formula	cell volume V (lab-measured) [Å³]
CoAgF5 (C2/c, 28 atoms per cell, 293 K, diffraction)	375.6
CdH6C5N2O5 (Pnma, 76 atoms per cell, 293 K, diffraction)	816.2
Be13Mg (D2_3, Fm-3c, Z = 8)	1051
CeO2 (fluorite, Fm-3m, 12 atoms per cell, powder)	158.5
SiMo3 (Pm-3n, Z = 2, diffraction)	116.9
Ag3CuS2 (I41/amd, 48 atoms per cell, powder XRD)	877.9
Y5Si3 (P63/mcm, Z = 2)	388.5
C7H4BrNO (P21, Z = 2, 100 K, diffraction)	327.8
NbN (δ', anti-NiAs type, P63/mmc, 4 atoms per cell, 298 K)	42.33
Sr2BN2Cl (Pnma, 24 atoms per cell, diffraction)	476.9
YMgTl (P-62m, Z = 3, diffraction)	224.3
Cr (Im-3m, 2 atoms per cell)	23.89